According to PBEsol, BeAg2I3Br in Cm, no. 8 has an atomic volume of 32.2 Å³ per atom. According to r2SCAN, AsNiO$_{3}$ in Pnma (remark: not the ground state; doubtful: the cells may be in different spin or electronic states, so their differences needn't come from the stated change) has an atomic volume of 10.5 Å³ per atom. At the r2SCAN0 level, Ga3BAs4 in P-4m2 shows an atomic volume of 20.0 Å³ per atom. At the PET-OMAD-S (machine-learned potential) level, Ga$_{3}$In$_{2}$S$_{2}$ in R-3m shows an atomic volume of 20.2 Å³ per atom. As measured, Sr6YSc(BO3)6 (R-3) has a volume of 12.62 Å³/atom (diffraction). According to r2SCAN, Sr6YSc(BO3)6 in R-3 has an atomic volume of 12.6 Å³ per atom. According to LDA, Na$_{4}$AuIBrCl in P2/m (under uniaxial strain of +1.6% in the [001] direction) has an atomic volume of 24.7 Å³ per atom. At the r2SCAN+U level, MgVF$_{6}$ in P-1 shows an atomic volume of 12.5 Å³ per atom. As measured, Ga (Cmcm) has a volume of 18.63 Å³/atom (220 K, diffraction). According to r2SCAN, hcp Ga has an atomic volume of 18.0 Å³ per atom. At the HSE06 level, TiHfMn4 in P-3m1 shows an atomic volume of 12.9 Å³ per atom. At the r2SCAN level, Ta$_{3}$Nb$_{4}$Pd in Pmmm shows an atomic volume of 17.6 Å³ per atom. At the AM05 level, Zr$_{2}$Co$_{2}$Sn in Cmmm shows an atomic volume of 17.0 Å³ per atom. At the r2SCAN level, Cu4PbP10 in R3m shows an atomic volume of 18.6 Å³ per atom.